Values from experiment

[lab-measured] TiO2 (rutile, P42/mnm, 6 atoms per cell): volume of the conventional unit cell = 62 Å³
[lab-measured] Tc (hcp, P63/mmc, 2 atoms per cell): volume of the conventional unit cell = 28 Å³
[lab-measured] TiAl3 (I4/mmm, 8 atoms per cell): volume of the conventional unit cell = 127 Å³
[lab-measured] K8Si46 (clathrate I, Pm-3n, Z = 1): volume of the conventional unit cell = 1080 Å³
[lab-measured] MgO (fcc, Fm-3m, 8 atoms per cell, 298 K): volume of the conventional unit cell = 75 Å³
[lab-measured] Pr2Fe17 (rhombohedral, R-3m, hexagonal axes, Z = 3, single crystal): volume of the conventional unit cell = 796 Å³
[lab-measured] LiMgP (F-43m, Z = 4): volume of the conventional unit cell = 216 Å³
[lab-measured] Pr2B3Cl (P63/mmc, 12 atoms per cell, diffraction): volume of the conventional unit cell = 202 Å³
[lab-measured] Li2InIr (Fm-3m, Z = 4, diffraction): volume of the conventional unit cell = 272 Å³
[lab-measured] SrTiN2 (P4/nmm, 8 atoms per cell, powder X-ray diffraction): volume of the conventional unit cell = 116 Å³
[lab-measured] Ba14In4Cu2N7 (P2/m, Z = 2, 293 K, diffraction): volume of the conventional unit cell = 1580 Å³
[lab-measured] C4H4Br (P21/c, Z = 4, 297 K, diffraction): volume of the conventional unit cell = 432 Å³
[lab-measured] FeH18Cl3O21 (R-3c, hexagonal axes, Z = 6, 250 K, diffraction): volume of the conventional unit cell = 2530 Å³
[lab-measured] H10PdC6S4 (P4/n, Z = 4, 293 K, diffraction): volume of the conventional unit cell = 1060 Å³
[lab-measured] SrPd2Sb2 (room-temperature form, CaBe2Ge2 type, P4/nmm, Z = 2): volume of the conventional unit cell = 230 Å³
[lab-measured] Th2Ni17 (Th2Ni17 type, P63/mmc, Z = 2): volume of the conventional unit cell = 494 Å³